Calculated properties

CsAgTcBr6 (space group P312) / r²SCAN+rVV10 / average volume per atom 37.1 Å^3/atom
AgMg$_2$GaTe$_4$ (space group I-42m) / HSE06 / average volume per atom 32.3 Å^3/atom
Li$_6$NCl$_3$ (space group P-3m1) / TPSS / average volume per atom 14.3 Å^3/atom
CsRbTeSe (space group P3m1) / r²SCAN+rVV10 / average volume per atom 44.7 Å^3/atom
SrRhZnGe2 (space group I-4m2) / r²SCAN / average volume per atom 19.4 Å^3/atom
Ra$_2$YWO$_6$ (space group R-3m) / r²SCAN+U / average volume per atom 15.4 Å^3/atom
GdCuW2O8 (space group P-1) / r²SCAN / average volume per atom 12.6 Å^3/atom [measured: volume = 12.63 Å³/atom (diffraction)]
KCaErCl$_6$ (space group P-31c) / r²SCAN+rVV10 / average volume per atom 30.1 Å^3/atom
TaP$_2$ (space group P6/mmm) / HSEsol / average volume per atom 14.1 Å^3/atom
InTaS$_2$ (space group P6$_3$/mmc) / rev-vdW-DF2 / average volume per atom 20.1 Å^3/atom
zinc-blende AgI / PBE / average volume per atom 36.4 Å^3/atom [measured: volume = 34.31 Å³/atom (diffraction)]
RuCu$_3$Si$_3$ (space group P2$_1$/m) / r²SCAN / average volume per atom 13.2 Å^3/atom
In$_3$Ga$_2$Sb$_3$Te$_3$ (space group Pmm2) / PET-OMat-S (machine-learned potential) / average volume per atom 35.6 Å^3/atom
CaI2 (space group P-3m1) / r²SCAN+rVV10 / average volume per atom 40.2 Å^3/atom
YScMg$_6$ (space group P-6m2) / r²SCAN / average volume per atom 24.0 Å^3/atom
Gd$_6$PuO$_{12}$ (space group R-3) / r²SCAN+U / average volume per atom 14.6 Å^3/atom
LaHfRh$_2$ (space group P4/mmm) / r²SCAN / average volume per atom 19.8 Å^3/atom
ScNi6Ge4 (space group P-6m2) / r²SCAN / average volume per atom 13.0 Å^3/atom
Hf$_3$BeN (space group Cmcm) / r²SCAN / average volume per atom 15.4 Å^3/atom
La$_2$MgWO$_6$ (space group P-1) / r²SCAN+U / average volume per atom 12.7 Å^3/atom
Ga$_3$P$_4$ (space group P1) / r²SCAN+rVV10 / average volume per atom 20.1 Å^3/atom
Ni$_2$AlZr$_2$N$_5$ (space group P3m1) / r²SCAN / average volume per atom 13.1 Å^3/atom
Cs$_5$PaSe$_5$ (space group C2) / r²SCAN+rVV10 / average volume per atom 42.3 Å^3/atom
ZrTi3Se12 (space group Cm) / rev-vdW-DF2 / average volume per atom 21.8 Å^3/atom